[a learned potential, on a structure that the potential relaxed and DFT didn't] hexagonal Nb₃C₂Se (P6₃/mmc, No. 194): volume by a learned potential, on a structure that it relaxed and DFT didn't = 13.32 Å³ per atom, formation energy by a learned potential, on a structure that it relaxed and DFT didn't = -0.486 eV per atom, energy above rivals by a learned potential, on a structure that it relaxed and DFT didn't = 332 meV per atom
[a learned potential, on a structure that the potential relaxed and DFT didn't] monoclinic Ni₂P₂O₇ (Cc, No. 9): volume by a learned potential, on a structure that it relaxed and DFT didn't = 10.51 Å³ per atom, formation energy by a learned potential, on a structure that it relaxed and DFT didn't = -2.122 eV per atom, energy above rivals by a learned potential, on a structure that it relaxed and DFT didn't = 25 meV per atom [measured: Ni2P2O7 (P21/c): volume = 10.71 Å³/atom (diffraction)]
[a learned potential, on a structure that the potential relaxed and DFT didn't] monoclinic AuScTe₃ (Cm, No. 8): volume by a learned potential, on a structure that it relaxed and DFT didn't = 27.49 Å³ per atom, formation energy by a learned potential, on a structure that it relaxed and DFT didn't = -0.566 eV per atom, energy above rivals by a learned potential, on a structure that it relaxed and DFT didn't = 158 meV per atom
[a learned potential, on a structure that the potential relaxed and DFT didn't] orthorhombic ZrBC (Cmcm, No. 63): volume by a learned potential, on a structure that it relaxed and DFT didn't = 10.58 Å³ per atom, formation energy by a learned potential, on a structure that it relaxed and DFT didn't = -0.743 eV per atom, energy above rivals by a learned potential, on a structure that it relaxed and DFT didn't = 140 meV per atom
[a learned potential, on a structure that the potential relaxed and DFT didn't] tetragonal Sr₂B (P4/mmm, No. 123): volume by a learned potential, on a structure that it relaxed and DFT didn't = 38.25 Å³ per atom, formation energy by a learned potential, on a structure that it relaxed and DFT didn't = 0.296 eV per atom, energy above rivals by a learned potential, on a structure that it relaxed and DFT didn't = 488 meV per atom